orthorhombic NdPS (1 0 1) (Pnma), Nd-terminated, with Nd and S beneath by r2SCAN meta-GGA -> surface energy γ 0.66 J m⁻²
hexagonal Y3MnGaS7 (P63) by r2SCAN meta-GGA -> mean on-site interatomic force constant (IFC) for Y 113 N/m, mean on-site interatomic force constant (IFC) for Mn 83 N/m, mean on-site interatomic force constant (IFC) for Ga 197 N/m, mean on-site interatomic force constant (IFC) for S 120 N/m
amorphous Sn21.8Si8.1W2.6O67.5 by r²SCAN+rVV10 (remark: a learned potential made the glass) -> high-frequency dielectric constant 3.73, static dielectric constant 12.3
rhombohedral Sc3S2 (R-3m), uniaxially strained by +1.2% along [0001] by LAK -> mean density of states in a window of roughly ±0.2 eV centred on E_F 0.777 states/eV per atom
BaAu2O4 (I41/a) by r2SCAN meta-GGA -> specific heat capacity at 300 K 0.237 kJ/(kg K)
Gd3Si5/Ge (111) Schottky contact by r²SCAN with HSE06 band edges (remark: 4f levels left out) -> n-type barrier height 0.117 eV, p-type barrier height 0.535 eV
Sr4Ti5Si4O22 (C2/m) by r2SCAN meta-GGA -> volume 12.2 Å3/atom; vs experiment: volume = 12.09 Å³/atom (diffraction)
monoclinic Ba2ZrTe4 (P21/m) by r²SCAN+rVV10 -> zirconium electric field gradient (V_zz) 3.98 ×10²¹ V/m², asymmetry parameter η of the Zr EFG tensor 0.19, modulus of the zirconium nuclear quadrupole coupling e²Qq/h 16.9 MHz, frequency of the uppermost Zr NQR line 5.04 MHz
tetragonal Lu5In3O (I4/mcm) by r2SCAN meta-GGA -> mean atoms-in-molecules (AIM) charge on Lu 1.52 e, mean atoms-in-molecules (AIM) charge on In -2.03 e, mean atoms-in-molecules (AIM) charge on O -1.49 e
monoclinic ZnSeO4·H2O (C2/c), T = 300 K by r2SCAN meta-GGA -> thermal-conductivity-weighted median phonon group velocity 2.3 km s⁻¹
In in place of Si at the interface of Sc3Si5(11-20) on Si(001), 1.12×10¹⁴ per cm² by r2SCAN meta-GGA (remark: the reference site may not be converged; an idealized interface; this method failed its lab check) -> segregation energy from bulk Si -0.98 eV, segregation energy from bulk Sc3Si5 0.13 eV, impurity energy in bulk Sc3Si5 relative to bulk silicon -1.11 eV
rhombohedral MgZrN2 (R-3m), interstitial N by r²SCAN with HSE06 band edges (remark: further charges may be stable) -> no. of unpaired electrons for defect charge +3 0.00, no. of unpaired electrons for defect charge +2 1, no. of unpaired electrons for defect charge +1 2, no. of unpaired electrons for defect charge -1 0.00
orthorhombic SrNiC2 (Amm2), electrons by HSE06 with spin–orbit coupling -> max. power factor/τ (T = 300 K) 10 ×10¹⁰ W/(m K² s), max. power factor/τ (T = 600 K) 31 ×10¹⁰ W/(m K² s), max. power factor/τ (T = 900 K) 52 ×10¹⁰ W/(m K² s)
triclinic InTaF6 (P1) by r2SCAN meta-GGA -> VB1–VB2 splitting 2.90 eV
trigonal barium disilicide, uniaxially strained by +0.8% along [11-20] by HSE06 hybrid DFT -> mean density of states in a window of roughly ±0.2 eV centred on E_F 0.210 states/eV per atom, ⟨v_F⟩ 6.743 10⁵ m/s
orthorhombic La3SnSi (Cmmm) by r²SCAN+rVV10 -> crystallographic density D_x 6.09 g/cm^3, decomposition energy (negative if stable) 52 meV per atom, E_coh per atom 4.96 eV per atom, DOS(E_F) 0.73 per eV per atom
tetragonal Ni3Sb (I4/mmm) by DFT-LDA -> mean density of states in a window of roughly ±0.2 eV centred on E_F 0.744 states/eV per atom, ⟨v_F⟩ 3.958 10⁵ m/s
orthorhombic rubidium tetrachlorocuprate (Rb2CuCl4) (Cmce), T = 300 K by r²SCAN+rVV10 -> a-axis lattice thermal conductivity of a single 100 nm grain 0.50 W m⁻¹ K⁻¹, grain-interior phonon thermal conductivity parallel to b at 100 nm grain size 0.70 W m⁻¹ K⁻¹, intragrain lattice thermal conductivity along c for a grain size of 100 nm 0.70 W m⁻¹ K⁻¹
B2NP (P-4m2), +2% uniaxial strain along [001], other dimensions held by HSE03 -> theoretical bandgap 1.24 eV
orthorhombic Ca4Ru (Ibam) by r²SCAN+rVV10 -> crystallographic density D_x 2.59 g/cm^3
C4H4Mn3O10P2 (P-1) by r²SCAN+U+rVV10 -> incompressibility 50 GPa
monoclinic Au6InGa2 (C2/c) by r2SCAN meta-GGA -> plasma energy ħω_p 5.85 eV, r.m.s. Fermi speed 9.54 ×10⁵ m/s, ρλ 14.6 ×10⁻¹⁶ Ω m², ħω_p,min 5.25 eV, largest principal value of ω_p 6.65 eV, product of bulk resistivity and mean free path (ρ_0λ) along the optimal axis 11.9 ×10⁻¹⁶ Ω m²
rhombohedral silver orthotellurate (Ag6TeO6) (R-3), holes by HSE06 with spin–orbit coupling -> absolute Seebeck coefficient S(T = 300 K) at doping level N = 1e+18 cm⁻³ 716 μV K⁻¹, absolute Seebeck coefficient S(T = 300 K) at doping level N = 1e+19 cm⁻³ 518 μV K⁻¹, absolute Seebeck coefficient S(T = 300 K) at doping level N = 1e+20 cm⁻³ 320 μV K⁻¹, absolute Seebeck coefficient S(T = 300 K) at doping level N = 1e+21 cm⁻³ 130 μV K⁻¹
GaAl2BP4 (P3m1), (11-20) surface, 7.4 Å film by HSE06 hybrid DFT -> surface electron affinity 3.67 eV
CaMg2As2 (0001) [P-3m1] with a CuAl (001) [C2/m] overlayer by r²SCAN+rVV10 -> shortest distance across the interface 2.43 Å, dipole potential step across the interface 1.33 eV
cubic Ti2RuRh (Fm-3m) by WC -> mean density of states in a window of roughly ±0.2 eV centred on E_F 0.951 states/eV per atom, ⟨v_F⟩ 3.178 10⁵ m/s
rhombohedral Zn5STe4 (R3m) by MS-B86bl -> theoretical min. direct gap 0.790 eV
CdSiPBi (I212121), +2.4% uniaxial strain along [010] by PET-OMat-S (machine-learned potential) (remark: without LO-TO splitting) -> highest-frequency Γ mode without LO–TO splitting 393 cm^-1
trigonal TiNbMo (P3m1), substitutional Ta impurity at the Mo site, site fraction 1/9 by vdW-DF2 -> mean density of states in a window of roughly ±0.4 eV centred on E_F 1.202 states/eV per atom
VNiPd6 (P4/mmm) by PBEsol+DMFT -> long-time d-shell moment in the paramagnet (maximum over sites) 0.699 μ_B, largest equal-time local magnetic moment of any d shell 2.010 μ_B
Mn2Ga5 (P4/mbm), at 12 GPa by GGA-PBEsol -> net spin moment 0.51 Bohr magnetons per atom; vs experiment: Mn2Ga5 (P4/mbm) at ambient pressure: saturation moment per atom = 0.3871 μB (magnetisation measurement)
tetragonal FeCo8 (I4/mmm) by r2SCAN meta-GGA -> mean atoms-in-molecules (AIM) charge on Fe 0.28 e, mean atoms-in-molecules (AIM) charge on Co -0.03 e